Compound, Space group, System, Functional, Result, measured
WTiSiGe3, C2, "(1 0 0) surface, 8.4 Å film", PBEsol+DMFT, electronic heat capacity coefficient 8.550 mJ/(mol K²), -
ScAu3, I4/mmm, -, r2SCAN, energy above the convex hull 50 meV atom⁻¹; cohesive energy (E_coh) 4.22 eV per atom; DOS(EF) 0.40 per eV per atom; unrenormalized Sommerfeld coefficient γ0 3.80 mJ/(mol K²); crystallographic density Dx 14.7 g cm⁻³; DFT+SOC formation energy -0.660 eV per atom, -
Ca3Au4Ge4, Immm, -, r2SCAN, energy above the convex hull 49 meV atom⁻¹; cohesive energy (E_coh) 3.83 eV per atom; DOS(EF) 0.42 per eV per atom; unrenormalized Sommerfeld coefficient γ0 10.8 mJ/(mol K²); crystallographic density Dx 8.35 g cm⁻³; DFT+SOC formation energy -0.624 eV per atom, -
GaS (gallium(II) sulfide), C2/m, -, r2SCAN+rVV10, Cv(50 K) 11.0 J/(mol K); Cv(100 K) 24.6 J/(mol K); Cv(200 K) 39.8 J/(mol K); Cv(298 K) 44.8 J/(mol K); Cv(600 K) 48.6 J/(mol K); Cv(1000 K) 49.4 J/(mol K), GaS (P63/mmc): heat capacity = 10.998 cal/(mol K) (298 K)
Pd2HfSn, Pmmn, -, r2SCAN, energy above the convex hull 53 meV atom⁻¹; cohesive energy (E_coh) 5.17 eV per atom; DOS(EF) 0.31 per eV per atom; unrenormalized Sommerfeld coefficient γ0 2.96 mJ/(mol K²); crystallographic density Dx 12.01 g cm⁻³; DFT+SOC formation energy -0.706 eV per atom, -
Y2Cu, C2/m, -, r2SCAN, energy above the convex hull 21 meV atom⁻¹; cohesive energy (E_coh) 4.19 eV per atom; DOS(EF) 0.81 per eV per atom; unrenormalized Sommerfeld coefficient γ0 5.73 mJ/(mol K²); crystallographic density Dx 5.21 g cm⁻³, -
TiCo2As2, P-3m1, -, PBEsol+DMFT, electronic heat capacity coefficient 15.410 mJ/(mol K²), -
Ba2Zn3In5, Ibam, -, r2SCAN, energy above the convex hull 24 meV atom⁻¹; cohesive energy (E_coh) 2.49 eV per atom; DOS(EF) 0.38 per eV per atom; unrenormalized Sommerfeld coefficient γ0 8.9 mJ/(mol K²); crystallographic density Dx 6.56 g cm⁻³, -
CaInN, P4/nmm, -, r2SCAN, energy above the convex hull 63 meV atom⁻¹; cohesive energy (E_coh) 3.78 eV per atom; DOS(EF) 0.12 per eV per atom; unrenormalized Sommerfeld coefficient γ0 0.84 mJ/(mol K²); crystallographic density Dx 5.12 g cm⁻³, -
Ba3AgFe2O9, P-3m1, -, r2SCAN+U, energy above the convex hull 80 meV atom⁻¹; DOS(EF) 0.18 per eV per atom; unrenormalized Sommerfeld coefficient γ0 6.3 mJ/(mol K²); crystallographic density Dx 6.63 g cm⁻³, -
BaGe, I41/amd, -, r2SCAN, energy above the convex hull 52 meV atom⁻¹; cohesive energy (E_coh) 3.62 eV per atom; DOS(EF) 0.22 per eV per atom; unrenormalized Sommerfeld coefficient γ0 1.02 mJ/(mol K²); crystallographic density Dx 5.18 g cm⁻³, -
SrPd7Bi2P2, C2/m, -, r2SCAN, energy above the convex hull 101 meV atom⁻¹; cohesive energy (E_coh) 4.00 eV per atom; DOS(EF) 0.40 per eV per atom; unrenormalized Sommerfeld coefficient γ0 11.3 mJ/(mol K²); crystallographic density Dx 9.23 g cm⁻³; DFT+SOC formation energy -0.484 eV per atom, -
Ru (ruthenium), -, -, PET-OMAD-S (machine-learned potential), lowest optical phonon frequency at Γ (imaginary shown as negative) 207.0 1/cm; αV/3 (300 K) 5.767 10⁻⁶/K; α⊥c(300 K) 3.927 10⁻⁶/K; linear thermal expansion coefficient parallel to the c axis at room temperature 9.448 10⁻⁶/K; mean Gruneisen parameter ⟨γ⟩ (300 K) 1.966; heat capacity Cp at room temperature 23.18 J/(mol K), "linear thermal expansion coefficient = 6.4 10⁻⁶/K (hcp), linear thermal expansion coefficient = 6.7 10⁻⁶/K (hcp, in the basal plane, 300 K), linear thermal expansion coefficient = 8.8 10⁻⁶/K (hexagonal, along c, 323 K), heat capacity = 24.06 J/(mol K) (hcp, 298 K)"
LaCo3Pd2, Cmmm, -1% uniaxial strain along [010], PBEsol+DMFT, electronic heat capacity coefficient 146.28 mJ/(mol K²), -
NbV3Mn4, Pmmm, -, r2SCAN, energy above the convex hull 47 meV atom⁻¹; cohesive energy (E_coh) 4.30 eV per atom; DOS(EF) 0.59 per eV per atom; unrenormalized Sommerfeld coefficient γ0 11.12 mJ/(mol K²); crystallographic density Dx 6.98 g cm⁻³, -
NbPt3Al2, P4/mmm, "(101) surface, 5.5 Å film", PBEsol+DMFT, electronic heat capacity coefficient 6.024 mJ/(mol K²), -
Y3Cu8In, R3m, -, r2SCAN, energy above the convex hull 85 meV atom⁻¹; cohesive energy (E_coh) 4.03 eV per atom; DOS(EF) 0.48 per eV per atom; unrenormalized Sommerfeld coefficient γ0 13.4 mJ/(mol K²); crystallographic density Dx 7.60 g cm⁻³, -
La2Rh4In3, Cmce, -, r2SCAN, energy above the convex hull 0.0 meV atom⁻¹; cohesive energy (E_coh) 4.83 eV per atom; DOS(EF) 0.42 per eV per atom; unrenormalized Sommerfeld coefficient γ0 8.91 mJ/(mol K²); crystallographic density Dx 9.26 g cm⁻³, -
Mg2Ru2Si, P4/mbm, -, r2SCAN, energy above the convex hull 20 meV atom⁻¹; cohesive energy (E_coh) 4.49 eV per atom; DOS(EF) 0.57 per eV per atom; unrenormalized Sommerfeld coefficient γ0 6.75 mJ/(mol K²); crystallographic density Dx 5.78 g cm⁻³, -
V3PtB4, Pmmm, -, r2SCAN, energy above the convex hull 61 meV atom⁻¹; cohesive energy (E_coh) 6.29 eV per atom; DOS(EF) 0.62 per eV per atom; unrenormalized Sommerfeld coefficient γ0 11.76 mJ/(mol K²); crystallographic density Dx 8.63 g cm⁻³; DFT+SOC formation energy -0.737 eV per atom, -
CsPaPt2Sb2, P-3m1, -, r2SCAN+rVV10, energy above the convex hull 9 meV atom⁻¹; cohesive energy (E_coh) 5.08 eV per atom; DOS(EF) 0.55 per eV per atom; unrenormalized Sommerfeld coefficient γ0 7.80 mJ/(mol K²); crystallographic density Dx 9.63 g cm⁻³; DFT+SOC formation energy -0.841 eV per atom, -
BaSn3O4, P-62c, -, r2SCAN, Cv(50 K) 53.6 J/(mol K); Cv(100 K) 100.8 J/(mol K); Cv(200 K) 148.8 J/(mol K); Cv(298 K) 170.4 J/(mol K); Cv(600 K) 191.2 J/(mol K); Cv(1000 K) 196.0 J/(mol K), -
NiCu4, R-3m, -, r2SCAN, energy above the convex hull 14 meV atom⁻¹; cohesive energy (E_coh) 4.03 eV per atom; DOS(EF) 0.40 per eV per atom; unrenormalized Sommerfeld coefficient γ0 4.70 mJ/(mol K²); crystallographic density Dx 9.28 g cm⁻³, -
YbPdIn, P-62m, -, r2SCAN, energy above the convex hull 0.0 meV atom⁻¹; cohesive energy (E_coh) 3.67 eV per atom; DOS(EF) 0.94 per eV per atom; unrenormalized Sommerfeld coefficient γ0 6.63 mJ/(mol K²); crystallographic density Dx 10.01 g cm⁻³; DFT+SOC formation energy -0.841 eV per atom, -
SrPt3Sn2, P6/mmm, -, r2SCAN, energy above the convex hull 125 meV atom⁻¹; cohesive energy (E_coh) 4.90 eV per atom; DOS(EF) 0.76 per eV per atom; unrenormalized Sommerfeld coefficient γ0 10.74 mJ/(mol K²); crystallographic density Dx 11.83 g cm⁻³; DFT+SOC formation energy -0.635 eV per atom, -
Ti5Fe4Ru, P4/mmm, -, r2SCAN, energy above the convex hull 13 meV atom⁻¹; cohesive energy (E_coh) 5.18 eV per atom; DOS(EF) 0.20 per eV per atom; unrenormalized Sommerfeld coefficient γ0 4.6 mJ/(mol K²); crystallographic density Dx 7.17 g cm⁻³, -
ordered Mg0.4Cd0.2Zn0.4Te, I-4m2, -, r2SCAN+rVV10, Cv(50 K) 21.4 J/(mol K); Cv(100 K) 36.0 J/(mol K); Cv(200 K) 45.2 J/(mol K); Cv(298 K) 47.6 J/(mol K); Cv(600 K) 49.4 J/(mol K); Cv(1000 K) 49.6 J/(mol K), -
CsMnZrS3, Cmcm, -, r2SCAN+rVV10, energy above the convex hull 16 meV atom⁻¹; cohesive energy (E_coh) 4.84 eV per atom; DOS(EF) 0.22 per eV per atom; unrenormalized Sommerfeld coefficient γ0 3.12 mJ/(mol K²); crystallographic density Dx 4.23 g cm⁻³, -
CeRh2As2, P4/nmm, -, r2SCAN, energy above the convex hull 0.0 meV atom⁻¹; cohesive energy (E_coh) 5.15 eV per atom; DOS(EF) 0.61 per eV per atom; unrenormalized Sommerfeld coefficient γ0 7.15 mJ/(mol K²); crystallographic density Dx 9.02 g cm⁻³, "Sommerfeld coefficient = 1000 mJ/(mol K²) (roughly, in a high magnetic field that suppresses superconductivity, in the limit of 0 K, from the heat capacity, on a single crystal)"
Rh2PtAl4, C2/m, -, PBEsol+DMFT, electronic heat capacity coefficient 4.319 mJ/(mol K²), -
RhCo2Ni, I4/mmm, -, PBEsol+DMFT, electronic heat capacity coefficient 42.28 mJ/(mol K²), -
CaIrAl2, Pnma, -, r2SCAN, energy above the convex hull 0.0 meV atom⁻¹; cohesive energy (E_coh) 4.89 eV per atom; DOS(EF) 0.21 per eV per atom; unrenormalized Sommerfeld coefficient γ0 1.92 mJ/(mol K²); crystallographic density Dx 6.26 g cm⁻³; DFT+SOC formation energy -0.782 eV per atom, -